Computed values

Calculations on orthorhombic O$_2$S [Aea2] (uniaxially strained by +1% along [010]) with rev-vdW-DF2 yield an effective mass of electrons of 2.55 m_e.
Calculations on the (310) surface of orthorhombic Bi$_2$GeO$_5$ [Cmc2$_1$] with GGA-PBEsol yield a γ$_{surf}$ of 0.67 J m-2.
Calculations on triclinic PS$_2$Se$_2$Y [P$\bar{1}$] with r2SCAN+rVV10 yield an E above hull of 5 meV atom⁻¹, an atomization energy per atom of 4.35 eV atom⁻¹ and a density ρ of 3.80 g cm⁻³.
Calculations on orthorhombic gallium aluminum nitride GaAl$_2$N$_3$ [Imm2] (uniaxially strained by -0.75% along [001]) with GGA-PBEsol yield a calculated bandgap of 3.23 eV. As measured, GaAl2N3 (alloy, P63mc) has a band gap of 4.87 eV (film, optical transmittance and reflectance).
With r2SCAN+rVV10, we obtain for the (11$\bar{1}$) surface of monoclinic actinium copper telluride AcCuTe$_2$ [P2$_1$/c] a VBM depth below vacuum of 4.79 eV.
Calculations on rhombohedral sodium yttrium indium bromide NaYIn$_2$Br$_6$ [R3] with r2SCAN+rVV10 yield an n-type DOS effective mass of 1.1 m_e, an effective conduction band density of states (300 K) of 3.1e+19 cm^-3, an energy separation to the next conduction band of 0.28 eV, a hole effective mass of 3.1 m_e, a hole DOS effective mass of 4.1 m_e and an effective density of states at the valence band edge at 300 K of 2.1e+20 cm^-3.
Calculations on orthorhombic silver copper sulfide AgCuS [Cmcm] with HSE yield a calculated bandgap of 1.03 eV. In the lab, AgCuS (room-temperature orthorhombic (beta), Cmc21) shows a band gap of 1.25 eV (powder, 300 K, diffuse reflectance).
With PBE0, we obtain for a Zr atom occupying a La lattice site adjacent to a F atom occupying an O lattice site (ZrLa–FO) in hexagonal La$_2$O$_3$ an E(2+/+) - E$_{VBM}$ of 5.02 eV and an E(+/0) - E$_{VBM}$ of 5.05 eV.
With r2SCAN with HSE06 band edges, we obtain for the Ag vacancy (VAg) in orthorhombic AgPS$_4$Zn [Pna2$_1$] (at the defect's most favorable μ limit) (remark: further charges may be stable) a defect formation energy with E$_F$ halfway between the VBM and CBM of -0.29 eV.
With r2SCAN with HSE06 band edges, we obtain for Ti vacancy in HfTiO4 [P2/c] (in the growth that favours it most) a formation energy in the -3 charge state with the Fermi level at the valence band maximum of 12.13 eV and a formation energy in the -4 charge state with the Fermi level at the valence band maximum of 14.00 eV.
Calculations on monoclinic intermetallic Ca$_4$Cu$_2$Ag$_5$ [P2/m] with r²SCAN yield a spectral extent of optical hyperbolicity of 0.00 eV and a ⟨ε$_2$^inter⟩ (800–2500 nm) of 31.
With LDA, we obtain for trigonal Al$_3$As$_3$Ga$_5$P$_5$ [P3m1] a V/N of 20.7 Å³/atom.
Calculations on triclinic CoO$_{24}$P$_6$V$_3$ [P1] with r2SCAN+U yield a μ_0M_s of 0.11 T.
Calculations on orthorhombic intermetallic YSc$_2$Ru [Cmcm] with r²SCAN yield a ruthenium electric field gradient (V$_{zz}$) of 5.08 ×10²¹ V/m², an EFG asymmetry (Ru) of 0.44, an abs(C$_Q$) for Ru of 56.5 MHz and a highest ν$_{NQR}$(Ru) of 16.4 MHz.
Calculations on Sr2Au6Si [Fm-3m] with r²SCAN yield a reflectance at 450 nm of 67 %, a reflectance at 550 nm of 59 %, a reflectance at 633 nm of 50 % and a reflectance at 650 nm of 47 %.
With r²SCAN, we obtain for monoclinic La$_2$Na$_2$SSe$_3$ [Cm] an average distance from Se to its 6 nearest neighbors of 3.045 angstrom and an average distance from S to its 6 nearest neighbors of 2.996 angstrom.
Calculations on orthorhombic intermetallic Mg$_6$RhPd$_5$ [Cmmm] with r²SCAN yield a reflectance at 450 nm of 56 %, a reflectance at 550 nm of 62 %, a reflectance at 633 nm of 65 % and a reflectance at 650 nm of 65 %.
Calculations on cubic intermetallic NiGaSn [F$\bar{4}$3m] with LDA yield a stiffness matrix element C44 of 46.74 GPa, a Poisson's ratio (Voigt–Reuss–Hill average) of 0.324, an aggregate compressional wave velocity V$_P$ of 4.644 km/s, a polycrystalline shear wave velocity of 2.371 km/s and a Θ$_D$ (elastic) of 310.8 K.
With HSE, we obtain for the (100) surface of MgAg2SiTe4 [I-42m] (15.7 Å film) a VBM depth below vacuum of 6.03 eV.
With r²SCAN, we obtain for cubic titanium cobalt boride Ti$_3$Co$_{20}$B$_6$ [Fm$\bar{3}$m] a Ti 3d projected DOS at the Fermi level (states/eV per Ti atom) of 0.50, a Co 3d projected DOS at the Fermi level (states/eV per Co atom) of 0.62 and a B 2p projected DOS at the Fermi level (states/eV per B atom) of 0.18.
With r2SCAN + spin-orbit coupling, we obtain for orthorhombic intermetallic Mn$_2$Co$_3$Zn$_3$ [Pmmm] a spin magnetisation of 1.36 T.
With r2SCAN+rVV10, we obtain for Ta$_2$O$_5$(111) grown on rhombohedral Al$_2$O$_3$(01$\bar{1}$2) a work of separation (WoS) of 1.73 J m-2, a d$_{min}$ (film–substrate) of 1.81 angstrom and an interface dipole potential of 0.497 eV.
With r²SCAN, we obtain for orthorhombic intermetallic TaNb$_2$Cr$_2$Mo [Cmmm] ((010) biaxial strain, ε = -1.2%) a near-Fermi-level density of states (DOS, window half-width ≈ 0.2 eV) of 0.747 states/eV per atom, a strain energy of 4.631 meV atom⁻¹ and an average of the two in-plane principal stresses (tension taken as positive) of -4.232 GPa.
With r2SCAN+U+rVV10, we obtain for Rb2MoBr5Cl [Fmm2] an E(VB) − E(VB−1) in the spin channel of the valence-band maximum of 0.00 eV.